{"compound": "Ba5B3O9Cl(001) surface", "space_group": "C2221", "method": "r²SCAN", "E_surf [J/m²]": 0.70}
{"compound": "Ca2Sb2O2Se3", "space_group": "C2/m", "method": "r²SCAN", "electron Fröhlich parameter α_e": 1.43, "stabilisation energy of the electron polaron [meV]": 34, "electron effective mass including polaronic renormalisation [m_0]": 0.43, "Fröhlich polaron coupling constant for holes": 1.29, "hole polaron binding energy [meV]": 30, "polaron-renormalised hole mass [m_0]": 0.35}
{"compound": "BiSiSe3", "space_group": "R-3", "system": "holes", "method": "HSE06+SOC", "(S²σ/τ)_max at T = 600 K subject to abs(S) ≥ 100 μV/K [×10¹⁰ W/(m K² s)]": 11}
{"compound": "P63/mmc Ti(0001) on Pm-3m ZrRu(111), fit 4", "method": "r2SCAN+rVV10", "interface separation energy [J/m²]": 4.86, "shortest interfacial contact distance [Å]": 2.29, "contact potential difference Φ(Ti) − Φ(ZrRu) [eV]": 0.338}
{"compound": "Sr2H3I", "space_group": "P-3m1", "method": "r²SCAN", "K_0 [GPa]": 35}
{"compound": "Ge2Sb2Se5", "space_group": "P-3m1", "system": "holes", "method": "HSE06+SOC", "thermoelectric power (TEP) at 300 K with doping of 1e+18 per cubic centimetre [uV/K]": 295, "thermoelectric power (TEP) at 300 K with doping of 1e+19 per cubic centimetre [uV/K]": 139, "thermoelectric power (TEP) at 300 K with doping of 1e+20 per cubic centimetre [uV/K]": 102, "thermoelectric power (TEP) at 300 K with doping of 1e+21 per cubic centimetre [uV/K]": 45}
{"compound": "MgSb2Te4", "space_group": "C2/m", "method": "r2SCAN+rVV10", "electron effective mass m_n* (density of states) [m_0]": 0.19, "N_C (300 K) [per cm³]": 2e+18, "energy of the next conduction band above the lowest one [eV]": 0.36, "m_h [m_0]": 0.40, "hole DOS effective mass [m_0]": 1.3, "effective density of states in the valence band at 300 K [per cm³]": 3.8e+19}
{"compound": "interface between Au3In and ZnO (0001)", "method": "r²SCAN", "interfacial energy γ [J/m²]": 0.52}
{"compound": "Sn2AgPd2", "space_group": "P3m1", "method": "BLYP", "theoretical bandgap energy [eV]": 0.00}
{"compound": "wolframite InTaO4", "space_group": "P2/c", "system": "+2% biaxial strain in the (010) plane, other dimensions held", "method": "DD-RSH-CAM", "theoretical E_g^dir [eV]": 6.116, "median of the energy distribution of optical transitions [eV]": 10.46}
{"compound": "Ru3Nb2Li", "space_group": "P-3m1", "method": "r²SCAN", "ρ_calc [g/cc]": 9.36, "decomposition energy (negative if stable) [meV atom⁻¹]": -16, "E_coh per atom [eV per atom]": 5.86, "density of states at the Fermi level [per eV per atom]": 0.24}
{"compound": "BiY2Te", "space_group": "P4/mmm", "method": "SevenNet-0 (machine-learned potential)", "average volume per atom [Å^3/atom]": 30.7}
{"compound": "Y2NICl2", "space_group": "C2/m", "method": "r2SCAN+rVV10", "absolute value of eQV_zz/h at the iodine nucleus [MHz]": 299, "highest nuclear quadrupole resonance frequency of iodine [MHz]": 88.0}
{"compound": "FeAgRbCl5", "space_group": "C2/c", "method": "r2SCAN+U+rVV10 shifted to the HSE06 gap", "static index of refraction (electronic only)": 1.87, "high-frequency dielectric constant ε_∞": 3.49, "index of refraction at 589 nm": 2.05, "long-wavelength birefringence": 0.067, "optical anisotropy Δn (589 nm)": 0.800, "direct absorption edge (α = 1 μm⁻¹) [eV]": 1.88}
{"compound": "Mo2WAl", "space_group": "Fm-3m", "method": "EAM (force field)", "G_VRH [GPa]": 79.87, "VRH-averaged elastic modulus E [GPa]": 209.9, "C11 [GPa]": 290.0, "C12 [GPa]": 137.8, "C44 [GPa]": 82.50, "polycrystalline Poisson's ratio ν (Hill average)": 0.314}
{"compound": "Cd2CuBS4", "space_group": "I-4", "method": "r²SCAN", "ΔH_f [eV per atom]": -0.59}
{"compound": "ScSbTe3", "space_group": "Pnma", "system": "Sc_i, growth conditions giving the lowest defect formation energy", "method": "r2SCAN+rVV10 with HSE06 band edges", "defect formation energy at the valence band maximum (q = +3) [eV]": 0.59, "defect formation energy at the valence band maximum (q = +2) [eV]": 1.18}
{"compound": "HoPtSn", "space_group": "P-62m", "method": "r²SCAN", "interband contribution to ε_2 at 0.5 eV": 8.3, "interband contribution to ε_2 at 0.75 eV": 6.6, "interband contribution to ε_2 at 1 eV": 14, "interband contribution to ε_2 at 1.25 eV": 23, "interband contribution to ε_2 at 1.5 eV": 29, "interband contribution to ε_2 at 2 eV": 21}
{"compound": "BiLa3O7", "space_group": "Cmcm", "system": "holes", "method": "r2SCAN+SOC", "thermoelectric power (TEP) at 300 K with doping of 1e+18 per cubic centimetre [uV/K]": 637, "thermoelectric power (TEP) at 300 K with doping of 1e+19 per cubic centimetre [uV/K]": 439, "thermoelectric power (TEP) at 300 K with doping of 1e+20 per cubic centimetre [uV/K]": 246, "thermoelectric power (TEP) at 300 K with doping of 1e+21 per cubic centimetre [uV/K]": 92}
{"compound": "BePbZn2S4", "space_group": "I-42m", "method": "vdW-DF3-opt1", "ΔH_f [eV per atom]": -0.79}
{"compound": "HfTi2N3", "space_group": "P-3m1", "method": "r²SCAN", "average volume per atom [Å^3/atom]": 10.2}
{"compound": "AlSrGe", "space_group": "P63/mmc", "method": "r²SCAN", "theoretical bandgap energy [eV]": 0.00, "experimental value": "AlSrGe (P-6m2): band gap = 0 eV (a metal, no gap)"}
{"compound": "Ga3MgSr2Ge4", "space_group": "P-4m2", "method": "r²SCAN", "average atomic basin volume of strontium from Bader analysis [Å³]": 20.1, "average atomic basin volume of magnesium from Bader analysis [Å³]": 7.4, "average atomic basin volume of gallium from Bader analysis [Å³]": 19.9, "average atomic basin volume of germanium from Bader analysis [Å³]": 28.7}
{"compound": "Li2Mg[B6O7(OH)6]2·2H2O", "space_group": "P-1", "method": "r2SCAN+rVV10", "ratio of bulk modulus to shear modulus": 1.55, "longitudinal sound velocity v_L [km s⁻¹]": 5.44, "sound velocity v_T (shear mode) [km s⁻¹]": 3.20, "Debye sound velocity v_D [km s⁻¹]": 3.55, "T_D [K]": 517, "glass limit of κ_lat [W/m·K]": 1.6}